DFT results

* diindium triselenide [R$\bar{3}$, rhombohedral]: r2SCAN+rVV10 dE_g/dP 115 meV/GPa, calculated change in band gap per unit volumetric strain -5.52 eV, calculated direct band gap deformation potential ∂E$_g$,dir/∂ln V -5.76 eV, bulk modulus under hydrostatic loading 48.1 GPa [measured: In2Se3 (beta' (monoclinic, layered), C2/m): bulk modulus 41.7 GPa (powder, synchrotron XRD in diamond anvil cell)]
* O13 Te6 Zn1 [R$\bar{3}$, rhombohedral]: DFT (r2SCAN) dE_g/dP 22.3 meV/GPa, calculated change in band gap per unit volumetric strain -1.08 eV, calculated direct band gap deformation potential ∂E$_g$,dir/∂ln V 0.13 eV, bulk modulus under hydrostatic loading 48.4 GPa
* NiIrO4 [P2/c]: r2SCAN+U dE_g/dP -8.4 meV/GPa, calculated change in band gap per unit volumetric strain 1.40 eV, calculated direct band gap deformation potential ∂E$_g$,dir/∂ln V 0.96 eV, d ln M/d ln V 0.79, bulk modulus under hydrostatic loading 167 GPa
* Au7 I1 P10 [P$\bar{6}$2m, hexagonal]: DFT (r2SCAN) dE_g/dP -34.9 meV/GPa, calculated change in band gap per unit volumetric strain 2.98 eV, calculated direct band gap deformation potential ∂E$_g$,dir/∂ln V 2.67 eV, bulk modulus under hydrostatic loading 85.3 GPa
* bismuth(III) telluride [C2/m, monoclinic]: r2SCAN+rVV10 dE_g/dP -167 meV/GPa, calculated change in band gap per unit volumetric strain 3.55 eV, calculated direct band gap deformation potential ∂E$_g$,dir/∂ln V 2.94 eV, bulk modulus under hydrostatic loading 21.2 GPa [measured: Bi2Te3 (R-3m): pressure slope of the gap -20 meV/GPa; Bi2Te3 (alpha, rhombohedral tetradymite, R-3m): bulk modulus 32.5 GPa]
* Ba1 F6 Sr1 V1 [P$\bar{3}$1c, trigonal]: r2SCAN+U dE_g/dP 1.9 meV/GPa, calculated change in band gap per unit volumetric strain -0.09 eV, calculated direct band gap deformation potential ∂E$_g$,dir/∂ln V -0.20 eV, d ln M/d ln V 0.01, bulk modulus under hydrostatic loading 49.0 GPa
* Ta2FeNiSn2 [I-42d]: DFT (r2SCAN) dE_g/dP 2.4 meV/GPa, calculated change in band gap per unit volumetric strain -0.42 eV, calculated direct band gap deformation potential ∂E$_g$,dir/∂ln V -0.47 eV, bulk modulus under hydrostatic loading 174 GPa
* C18H32Cl2N12O4Zn [P-1]: r2SCAN+rVV10 dE_g/dP -78.2 meV/GPa, calculated change in band gap per unit volumetric strain 0.95 eV, calculated direct band gap deformation potential ∂E$_g$,dir/∂ln V 0.82 eV, bulk modulus under hydrostatic loading 12.1 GPa
* Ag1 Nb2 P1 S10 [C2/c, monoclinic]: r2SCAN+rVV10 dE_g/dP -69.6 meV/GPa, calculated change in band gap per unit volumetric strain 1.58 eV, calculated direct band gap deformation potential ∂E$_g$,dir/∂ln V 1.58 eV, bulk modulus under hydrostatic loading 22.6 GPa
* Cd(NO$_3$)$_2$·4H$_2$O [Fdd2, orthorhombic]: r2SCAN+rVV10 dE_g/dP -3.3 meV/GPa, calculated change in band gap per unit volumetric strain 0.09 eV, calculated direct band gap deformation potential ∂E$_g$,dir/∂ln V -0.09 eV, bulk modulus under hydrostatic loading 26.7 GPa
* C4A3$ [I$\bar{4}$, tetragonal]: DFT (r2SCAN) dE_g/dP 65.1 meV/GPa, calculated change in band gap per unit volumetric strain -4.95 eV, calculated direct band gap deformation potential ∂E$_g$,dir/∂ln V -5.22 eV, bulk modulus under hydrostatic loading 76.0 GPa
* magnesium orthotitanate [Pbam, orthorhombic]: DFT (r2SCAN) dE_g/dP 7.1 meV/GPa, calculated change in band gap per unit volumetric strain -1.12 eV, calculated direct band gap deformation potential ∂E$_g$,dir/∂ln V -1.12 eV, bulk modulus under hydrostatic loading 159 GPa [measured: Mg2TiO4 (cubic inverse spinel, Fd-3m): bulk modulus 148 GPa (powder, 300 K, high-pressure XRD)]
* C$_4$H$_{10}$N$_3$O$_5$P [P$\bar{1}$, triclinic]: r2SCAN+rVV10 dE_g/dP 5.8 meV/GPa, calculated change in band gap per unit volumetric strain -0.10 eV, bulk modulus under hydrostatic loading 17.4 GPa